| compound | space group | case | lab value | method | remark | result |
|---|---|---|---|---|---|---|
| stannite Cu₂ZnGeS₄ | - | - | - | r2SCAN + SOC | The undoped crystal's own electrons and holes change the coefficient by 10 μV/K or more up to 10¹⁹ per cm³ at 900 K, and the second set's often at heavier doping and lower temperature too. Those values hang on the gap, and on giving electrons and holes the same relaxation time. r2SCAN usually makes a gap too narrow. HSE06 gives these bands a gap of 1.64 eV | intrinsic carrier concentration ni at T = 600 K 2e+16 cm⁻³; intrinsic carrier concentration ni at T = 900 K 6.4e+17 cm⁻³ |
| K2 Ni2 Se4 U1 | P1̄ | - | - | r²SCAN | - | total DOS at the Fermi energy calculated with SOC 0.29 per eV per atom |
| Rh2CuAl4 | I4/mmm | - | - | PET-OMat-S (machine-learned potential) | doubtful: the cell is unstable against strain in DFT | elastic stiffness coefficient c11 109.5 GPa; elastic stiffness coefficient c12 173.9 GPa; elastic stiffness coefficient c13 73.23 GPa; elastic stiffness coefficient c33 235.3 GPa; elastic stiffness coefficient c44 75.12 GPa |
| Ag1 Au1 S1 | P2₁/m | hole-type charge carriers | - | HSE06 + SOC | - | peak thermoelectric power factor per relaxation time at 300 K 7.0 ×10¹⁰ W/(m K² s); peak thermoelectric power factor per relaxation time at 600 K 19 ×10¹⁰ W/(m K² s); peak thermoelectric power factor per relaxation time at 900 K 34 ×10¹⁰ W/(m K² s) |
| Au2 Mo1 Pd2 | P3̄m1 | - | - | r²SCAN | - | avg. Bader vol. (Mo) 14.3 Å^3; avg. Bader vol. (Pd) 15.6 Å^3; avg. Bader vol. (Au) 17.5 Å^3 |
| cubic AlP(110) covered by cubic CuBr(110) | - | - | - | r2SCAN+rVV10 with dielectric-dependent hybrid r2SCAN band edges | not checked against measurements | barrier height for holes going from CuBr to AlP -0.07 eV; barrier height for electrons going from AlP to CuBr 0.05 eV |
| S5 Sn1 Y5 | C2/m | - | - | r2SCAN+rVV10 | - | wavelength at the reflectance minimum 480 nm; dip reflectivity R_dip 21 % |
| Cu3 Pt4 Rh2 | C2/m | - | - | r²SCAN | - | calculated SOC-corrected band gap 0.00 eV |
| C₁₄H₁₄N₂O₅ | P1̄ | - | - | r2SCAN + SOC | - | r2SCAN-calculated gap including spin-orbit effects 2.55 eV |
| Sb3 Sc3 Zr2 | P6₃/mcm | - | - | r²SCAN | - | Zr quadrupolar coupling constant CQ (absolute value) 2.69 MHz; highest ν_NQR(Zr) 0.808 MHz; zz component of the Sb electric-field-gradient tensor in its principal axis system 6.59 ×10²¹ V/m²; EFG asymmetry (Sb) 0.66; Sb quadrupolar coupling constant CQ (absolute value) 86.5 MHz; highest ν_NQR(Sb) 24.2 MHz |
| Ba1 Pt1 Zn1 | P6₃/mmc | - | - | PBEsol | - | lowest Γ-point phonon frequency excluding acoustic modes (imaginary reported as negative) 49.20 cm^-1 |
| BaAuZn2Al | I4mm | - | - | r²SCAN | - | zz component of the Ba electric-field-gradient tensor in its principal axis system 3.51 ×10²¹ V/m²; EFG asymmetry (Ba) 0.00; Ba quadrupolar coupling constant CQ (absolute value) 20.0 MHz; highest ν_NQR(Ba) 10.0 MHz; zz component of the Zn electric-field-gradient tensor in its principal axis system -2.59 ×10²¹ V/m²; EFG asymmetry (Zn) 0.75 |
| Ge1 Si4 Sn3 | Pmm2 | - | - | MACE-MPA-0 (machine-learned potential) | - | B0 62 GPa |
| BaPtF6 | R-3 | - | - | r²SCAN | - | energy above the hull (EAH) 0.0 meV/atom; energy of cohesion 4.30 eV per atom; mass per unit volume 6.52 g/cm³; formation energy per atom including spin-orbit coupling -2.694 eV per atom |
| tetragonal CdZnTe₂(112) [zincblende (110)] covered by cubic GaSb(110) | - | - | - | r2SCAN+rVV10 with HSE06 band edges | not checked against measurements | barrier height for holes going from GaSb to CdZnTe₂ 0.70 eV; barrier height for electrons going from CdZnTe₂ to GaSb -0.22 eV |
| Cu1 F12 V2 | P1̄ | - | - | r2SCAN+rVV10 | - | layer exfoliation energy 15.8 meV/Å^2; exfoliation energy E_exf 23 meV/atom; ionization potential of the 2D sheet 8.17 eV; χ (monolayer) 7.04 eV |
| RuS2 | Pnnm | - | - | r²SCAN | - | vibrational contribution to the free energy at 50 K 56 meV/atom; vibrational contribution to the free energy at 100 K 55 meV/atom; vibrational contribution to the free energy at 200 K 47 meV/atom; vibrational contribution to the free energy at 298 K 31 meV/atom; vibrational contribution to the free energy at 600 K -57 meV/atom; vibrational contribution to the free energy at 1000 K -231 meV/atom |
| Au1 Pd3 Sn2 | P3̄m1 | - | - | r²SCAN | - | interband ε2 at 0.5 eV 46; interband ε2 at 0.75 eV 32; interband ε2 at 1 eV 32; interband ε2 at 1.25 eV 19; interband ε2 at 1.5 eV 16; interband ε2 at 2 eV 11 |
| As2 Cu1 In3 Se2 | P4̄m2 | - | - | r2SCAN+rVV10 | - | absorption cross section per unit volume of a small sphere in water from 400 to 700 nm 7.6 μm²/μm³; absorption cross section per unit volume of a small sphere in water from 700 to 1350 nm 2.5 μm²/μm³ |
| I4/mmm Sr2TiO4(001) on Cmcm BaZnOS(010) | - | - | - | r2SCAN+rVV10 with HSE06 band edges | - | barrier height for holes going from Sr₂TiO₄ to BaZnOS 0.789 eV; barrier height for electrons going from BaZnOS to Sr₂TiO₄ 0.946 eV |
| chalcostibite CuSbS₂ | - | +0.5% uniaxial strain along [001] | unstrained CuSbS2 (Pnma): band gap 1.4 eV (powder, diffuse reflectance) | PBEsol | - | calculated Eg 0.64 eV |
| In2Se3-tet/Mo₀.₅W₀.₅Te₂ bilayer | - | - | - | r2SCAN+rVV10 with HSE06 band edges | - | barrier height for electrons going from Mo₀.₅W₀.₅Te₂ to In₂Se₃-tet -0.331 eV |
| LaTiSbO6 | P-31c | - | - | r²SCAN | - | energy separation ΔE to the next valence band 0.00 eV |
| Li5 Mo1 O5 | C2/m | - | - | HSE06 | - | magnitude of the largest Mo magnetic moment within atomic spheres 0.48 μB |